First-principles data

formula & symmetry & case & observed & theory & remark & result \\
\hline
CsRbS & P4/nmm & - & - & hybrid DFT (HSE06) & - & calculated E_g 2.95 eV \\
MgSiAsP & Cc & magnesium monovacancy (VMg) & - & r2SCAN with HSE06 band edges & further charges may be stable & photoluminescence linewidth at 300 K for recombination of a valence-band hole with the defect in charge state -2 0.22 eV \\
SrAuSn2Ge & I4mm & - & - & BEEF-vdW & - & cell volume per atom 27.1 Å³ per atom \\
Ti4ON3 & Pm-3m & at 600 K & - & DFT (r2SCAN) & - & phonon frequency at which cumulative κ_lat reaches 50% of the total 130 cm⁻¹; phonon frequency at which cumulative κ_lat reaches 90% of the total 201 cm⁻¹ \\
HgZnS2 & Pnma & - & - & r2SCAN+rVV10 & - & formation energy relative to the convex hull 81 meV atom⁻¹; cohesive energy 2.67 eV/atom; calculated density 6.27 g cm⁻³; ΔH_f (incl. SOC) -0.530 eV/atom \\
K2OsO2F4 & C2/m & - & - & DFT-PBEsol & doubtful & m_e* 4.48 m0 \\
Sr2SiTe2Se2 & P21/m & - & - & r2SCAN+rVV10 shifted to the HSE06 gap & - & calculated absorption onset relative to the band gap 0.97 eV; direct absorption edge (α = 10 μm⁻¹) 2.93 eV; absorption coefficient at 589 nm from direct transitions 0.19 per μm; ideal solar cell efficiency for a 0.5 μm thick absorber with direct absorption only 8.4 % \\
BaGaAsO & P63mc & hole-type charge carriers & - & HSE06 with spin–orbit coupling & - & 900 K Seebeck coefficient when doped to 1e+18 carriers per cubic centimeter 615 μV/K; 900 K Seebeck coefficient when doped to 1e+19 carriers per cubic centimeter 419 μV/K; 900 K Seebeck coefficient when doped to 1e+20 carriers per cubic centimeter 240 μV/K; 900 K Seebeck coefficient when doped to 1e+21 carriers per cubic centimeter 102 μV/K \\
K3CeV2O8 & P-3m1 & - & - & r2SCAN+U shifted to the HSE06 gap & - & calculated absorption onset relative to the band gap 3.08 eV; direct absorption edge (α = 10 μm⁻¹) 5.91 eV; absorption coefficient at 589 nm from direct transitions 0.00 per μm; ideal solar cell efficiency for a 0.5 μm thick absorber with direct absorption only 1.1 % \\
Cs5ThSe4 & C2/m & - & - & r2SCAN+rVV10 & - & DOS at E_F with SOC 0.19 per eV per atom \\
Sc2Ni2BiSb & Pm & - & - & DFT (r2SCAN) & - & stiffness matrix element C46 0.0 GPa \\
lanthanum iron oxide (LaFeO3) & Imma & +0.8% biaxial strain in the (001) plane & unstrained LaFeO3 (orthorhombic perovskite, Pnma): ordered moment 3.9 μB (for Fe) & DFT-PBEsol & - & mean density of states in a window of roughly ±0.2 eV centred on E_F 0.542 states/eV per atom; degree of spin polarisation around E_F -63.63 %; max. atomic spin moment m_s 2.495 Bohr magnetons \\
Cs4PaO5 & I4 & - & - & r2SCAN+rVV10 & - & magnetization 0.049 T; DOS spin polarization at E_F -100 % \\
Mg2PdF8 & C2/m & at 600 K & - & DFT (r2SCAN) & - & phonon frequency at which cumulative κ_lat reaches 50% of the total 61 cm⁻¹; phonon frequency at which cumulative κ_lat reaches 90% of the total 239 cm⁻¹ \\
jarosite (KFe3(SO4)2(OH)6) & - & - & - & r2SCAN+U & - & elastic shear modulus 40 GPa; Young modulus 95 GPa \\
SrGaH5 & Pnma & - & - & r2SCAN with spin–orbit coupling & - & valence-band spin-splitting energy 0.00 meV; valence-band spin-splitting coefficient α 0.00 eV Å; spin splitting of the conduction band 0.00 meV; conduction-band spin-splitting coefficient α 0.00 eV Å \\
Sc2O3 & R-3c & - & - & r2SCAN shifted to the HSE06 gap & - & direct absorption edge (α = 1 μm⁻¹) 6.18 eV; calculated absorption onset relative to the band gap 0.15 eV; direct absorption edge (α = 10 μm⁻¹) 6.25 eV; absorption coefficient at 589 nm from direct transitions 0.00 per μm; ideal solar cell efficiency for a 0.5 μm thick absorber with direct absorption only 0.0 % \\
ordered Cd0.5Zn0.5Se & Pmn21 & fluorine substitutional on selenium (FSe), site 2a at 0 0.1 0.61 & - & r2SCAN+rVV10 with HSE06 band edges & - & transition level ε(+1/-1) measured from the VBM 1.42 eV; transition level ε(+1/-1) measured down from the CBM 0.43 eV \\
westerveldite (iron monoarsenide) & - & - & - & DFT (r2SCAN) & - & plasma energy 1.01 eV; v_F,rms 2.63 ×10⁵ m/s; ρ_0λ product 139 ×10⁻¹⁶ Ω m²; lowest plasma frequency ω_p 0.82 eV; ω_p,max 1.24 eV; ρλ product along the best axis 95.6 ×10⁻¹⁶ Ω m² \\
Mg3Ni2RhIn3 & P-62m & - & - & DFT (r2SCAN) & - & interband imaginary permittivity ε″ at 3 eV 21; interband imaginary permittivity ε″ at 5 eV 5.9 \\
Ga3Al2N4P & R3m & - & - & v2-sregTM & - & calculated E_g 0.00 eV \\
Ni9Sn (0001) surface & P-3m1 & - & - & DFT (r2SCAN) & - & work function Φ 4.64 eV \\
Si24.9Al10.2O65 glass & - & - & - & r2SCAN+rVV10 & a learned potential made the glass & Cahill-Pohl lower limit to the thermal conductivity at 300 K 1.1 W/(m K); Cahill minimum lattice thermal conductivity κ_min at high temperature 1.3 W/(m K); longitudinal acoustic velocity 5.97 km s⁻¹; shear sound velocity 3.58 km s⁻¹ \\
Ca2YRh & Amm2 & - & - & r2SCAN+rVV10 & - & heat of formation -0.31 eV/atom \\
Sc3Os2Al & P4/mmm & - & - & DFT (r2SCAN) & - & Sc-3d N(E_F) per eV per Sc atom 0.44; Os-5d N(E_F) per eV per Os atom 0.23; Al-3p N(E_F) per eV per Al atom 0.32 \\
ordered Ga0.25Al0.75Sb & P-43m & - & - & r2SCAN+rVV10 & - & number of electrons in occupied 4s states per Ga atom 1.1; mean energy of the filled gallium 4s states measured from the valence band edge -6.77 eV; number of electrons in occupied 4p states per Ga atom 2.0; number of electrons in occupied 3p states per Al atom 1.9; number of electrons in occupied 5s states per Sb atom 1.4; mean energy of the filled antimony 5s states measured from the valence band edge -9.50 eV \\
GaAl2As2Sb & I-4m2 & - & - & mBJ & - & hole conductivity effective mass (directional harmonic mean) 0.242 m0 \\
TlAg2AsS4 & I222 & - & - & DFT (r2SCAN) & - & first-neighbor distance r(As–S) 2.19 Å; first-neighbor distance r(Ag–S) 2.49 Å; first-neighbor distance r(Tl–S) 3.26 Å \\
Ag3OsBr2Cl6 & C2/m & - & - & r2SCAN+rVV10 & - & mean Bader charge on silver atoms 0.62 e; mean Bader charge on osmium atoms 1.58 e; mean Bader charge on bromine atoms -0.41 e; mean Bader charge on chlorine atoms -0.44 e \\
pyrochlore Tm2V2O7 & - & - & - & r2SCAN+U & - & K/μ 2.10; speed of sound (longitudinal) 6.91 km s⁻¹; shear sound velocity 3.73 km s⁻¹; average acoustic velocity 4.16 km s⁻¹; Debye temperature (Θ_D) 556 K; κ_L,min 1.6 W/(m K) \\
BaMgAg (100) surface & I4/mmm & 7.1 Å film & - & hybrid DFT (HSE06) & - & work function Φ 2.70 eV \\
Sr3Pd2Au3 & Cmcm & - & - & DFT (r2SCAN) & - & number of electrons in occupied 4d states per Pd atom 9.7; occupied Pd 4d band center relative to the Fermi level -2.37 eV; number of electrons in occupied 5d states per Au atom 9.8; occupied Au 5d band center relative to the Fermi level -4.48 eV \\